First-principles data

At the r²SCAN+rVV10 with HSE06 band edges level, Mg2Sn(110)/TbN(100), lattice match 2 (remark: 4f levels left out) shows a valence-band offset (Mg2Sn minus TbN) of 1.08 eV and a conduction-band offset (Mg2Sn minus TbN) of 0.396 eV.

At the r2SCAN meta-GGA level, CaTiF6 (space group Fm-3m) shows a shear modulus μ of 25.8 GPa, a modulus of elasticity in tension of 68.2 GPa, a Poisson's ratio (μ) of 0.32, a theoretical density of 2.40 g cm⁻³, an incompressibility K of 63.9 GPa and a universal elastic anisotropy index of 7.7. As measured, CaTiF6 (Fm-3m) has a bulk modulus of 29 GPa (powder, 295 K, high-pressure X-ray diffraction).

According to r²SCAN+rVV10, mercury plutonium bromide (HgPuBr6) (space group C2/m) has an electron effective mass of 5.90 m0.

At the r2SCAN meta-GGA level, the Ba-Pd-Ga compound Ba3Pd2Ga3 (space group Cmcm) shows an ε_2 at 3 eV excluding the intraband (Drude) term of 7.7 and an ε_2 at 5 eV excluding the intraband (Drude) term of 3.4.